With r2SCAN0, we obtain for cubic Y2O3 (space group Ia-3) a Debye temperature (Θ_D) of 504 K. Measurements on it find a Debye temperature of 465 K (cubic, single crystal).

Calculations on GaNdO3 (space group Pnma, No. 62) with r2SCAN0 yield a Debye temperature (Θ_D) of 530 K. In the lab, it shows a Debye temperature of 514.2 K (77 K, from elastic constants, ultrasonic elastic constants).

Calculations on pyrite-type PtSb2 (space group Pa-3) with HSE06 yield a Debye temperature (Θ_D) of 308 K. Experimentally, PtSb2 (Pa-3) has a Debye temperature of 330 K (pyrite, single crystal, 0 K, calorimetric, approximate).